First-principles data

As measured, CdSe (wurtzite, P63mc) has a bulk modulus of 53 GPa. At the PET-OMAD-S (machine-learned potential) level, zinc-blende CdSe [F-43m] shows a bulk modulus of 51 GPa.
According to r²SCAN, CuNbO$_3$ [C2/m, No. 12] has a density of 4.93 g/cm³, an energy above competing phases of 32 meV/atom and a cohesive energy of 5.91 eV/atom.
At the r²SCAN+rVV10, averaged at 300 K level, barium triselenide [P-42$_1$m, No. 113] shows a mean hole mass of 2.02 mₑ.
According to PET-MAD, by classical dynamics, RbNa2BaH5 [C2] (element: H, temperature: 600, vacancies: 2) (remark: the mean slope of a curved Arrhenius plot) has an activation energy of H's diffusion with 2% of its sites empty, in dynamics under a universal potential of 0.42 eV.
According to r²SCAN, ScInGaN3 [P3m1] (remark: doubtful: it includes the strain energy of another functional's geometry) has an energy of formation of -0.7 eV/atom.
At the MACE-MPA-0 (machine-learned potential) level, BaCaZr2O6 [Pmm2] shows a lowest optical phonon at the zone centre (negative if imaginary) of 84.01 cm⁻¹.
According to PBEsol, harmonic, KGaAl [P4/nmm, No. 129] has a lowest optical phonon at Γ (negative if imaginary) by PBEsol of 74 cm⁻¹, a highest phonon at Γ without the LO shift by PBEsol of 231 cm⁻¹, a lowest phonon among the waves that double the cell (negative if imaginary) by PBEsol of 26 cm⁻¹, a most imaginary phonon (negative, or 0 if there is none) by PBEsol of 0 cm⁻¹, a top of the phonon spectrum by PBEsol of 244 cm⁻¹ and a mean phonon frequency by PBEsol of 138 cm⁻¹.
According to GGA-PBEsol, the (010) face of Sn$_4$GeS$_3$Te$_2$ [R3m, No. 160] (8.3 Å thin film) has a surface energy of 0.2 J/m2.
At the r²SCAN level, scandium monogermanide [Cmcm, No. 63] shows a density of 5.12 g/cm³, a cohesive energy of 4.85 eV/atom and a states at Fermi level of 0.473 per eV per atom.
According to G₀W₀@r²SCAN, Ca$_2$BCF$_3$ [Cmce, No. 64] (start: r²SCAN) has a least direct gap by G0W0 from r2SCAN of 2.13 eV and an excess of the least direct gap over the band gap by G0W0 from r2SCAN of 0.05 eV.
According to r²SCAN, NbMo$_3$ [P4/mmm, No. 123] has a resistivity times mean free path, ρλ (mean over directions) of 7.832 10⁻¹⁶ Ω m², a resistivity times mean free path, ρλ (in the basal plane) of 7.757 10⁻¹⁶ Ω m², a resistivity times mean free path, ρλ (along c) of 7.986 10⁻¹⁶ Ω m², a Poisson's ratio (Hill average) of 0.310, a longitudinal speed of sound in a polycrystal of 6.328 km/s and a transverse speed of sound in a polycrystal of 3.317 km/s.
According to PBEsol+DMFT at 600 K, MgMnCl$_4$ [P2/c, No. 13] (double counting: following, kelvin: 600) has a magnetic ions' share of the states at the poorer edge of the gap by DMFT, taken as 0 if there is no gap or a wide band sets it of 47 % and a mean lasting moment of the Mn atoms by DMFT of 4.9 μB.
At the rev-vdW-DF2 level, a two-dimensional structure of PbHgTe$_2$ (untwisted bilayer, Te facing a hollow of the other layer) shows a calculated smallest direct gap of 0.376 eV.
According to r²SCAN+U, Li$_8$Ni$_{15}$Sn$_4$O$_{27}$ [P1, No. 1] has an energy of formation of -1.6 eV/atom.
At the LDA level, YPtBi [F-43m] shows a volume of 24 Å³/atom.
According to r²SCAN, hafnium lead carbide MAX phase has a density of 13.32 g/cm³, an energy above competing phases of -40 meV/atom, a cohesive energy of 6.51 eV/atom and a states at Fermi level of 0.36 per eV per atom.